- Pd5Ta in C2/m: PET-OMAD-S (machine-learned potential) volume 14.8 Å³ per atom
- Mn4SbSe8 in R-3m: r2SCAN volume 23.9 Å³ per atom
- Br4CsKPb in I4mm: r2SCAN+rVV10 volume 42.0 Å³ per atom
- C10H4Cl4N2O2 in C2/c, at 4.5 GPa: LDA (remark: doubtful: it relaxed to a cell whose proportions differ from the given one's by over 8%) volume 10.4 Å³ per atom [expt.: C10H4Cl4N2O2 (C2/c) at ambient pressure: volume 13.57 Å³/atom (173 K, diffraction)]
- AlTa2Zr3 in Cmmm: r2SCAN+rVV10 volume 20.0 Å³ per atom
- Co3Mn5 in P4/mmm: r2SCAN volume 12.2 Å³ per atom
- Mg14TiY in Pm: r2SCAN volume 22.9 Å³ per atom
- GaPd6 in R-3: MACE-MPA-0 (machine-learned potential) volume 15.5 Å³ per atom
- LaO8V2Y in I-4: PET-OMAD-S (machine-learned potential) volume 12.5 Å³ per atom
- Al2MnNiO6 in R3: r2SCAN+U volume 9.0 Å³ per atom
- Mg8PtIn2 in Immm: r2SCAN volume 21.2 Å³ per atom
- I2KTl in R-3m, pressure: 4 GPa: vdW-DF-cx volume 36.0 Å³ per atom
- CuO8P3 in C2/m: PBEsol volume 12.4 Å³ per atom
- InMnPt6 in Fm-3m: r2SCAN volume 15.6 Å³ per atom
- GeSeTh in I4/mmm: r2SCAN volume 24.2 Å³ per atom
- ordered NiIn0.25Al0.75 in P4/mmm: PBEsol volume 12.5 Å³ per atom